Simulation summary

| compound | space group | case | theory | volume [Å³/atom] | observed |
|---|---|---|---|---|---|
| CsWP₂O₈ | #12 | - | DFT-r2SCAN | 16 | - |
| CsGaSe2-mC64 | C2/c | - | r2SCAN+rVV10 | 32 | - |
| Ca₄As₂O₉ | #165 | - | DFT-r2SCAN | 12 | - |
| SnSTe | #156 | - | SCAN+rVV10 | 28 | - |
| AlRuNiMn | #216 | - | DFT-r2SCAN | 13 | - |
| GaInSSe₂ | #160 | - | HSE06+D3 | 25 | - |
| Au₄LaSb | #216 | - | DFT-r2SCAN | 22 | - |
| ScMnPdPt | Pmmm | - | DFT-r2SCAN | 16 | - |
| Ca₂BaSe₃ | #164 | - | r2SCAN+rVV10 | 29 | - |
| Ti5WMn4 | P4/mmm | at 16 GPa | DFT-PBEsol | 12 | - |
| CaY2Se3 | Immm | - | DFT-r2SCAN | 24 | - |
| Mg₂GeO₄ | #227 | - | PET-OMat-S (machine-learned potential) | 10 | volume = 10.01 Å³/atom (diffraction) |
| C₄H₈I₄Sn | #114 | - | DFT (LDA) | 17 | volume = 19.25 Å³/atom (298 K, diffraction) |
| CuK₂IBr₆ | #139 | - | r2SCAN+rVV10 | 34 | - |
| SrLa2Se2F4 | I4/mmm | - | SevenNet-0+D3(BJ) (machine-learned potential) | 19 | - |
| NiPt₂Pd₃Fe₂ | #38 | -3% uniaxial strain along [010] | DFT-r2SCAN | 14 | - |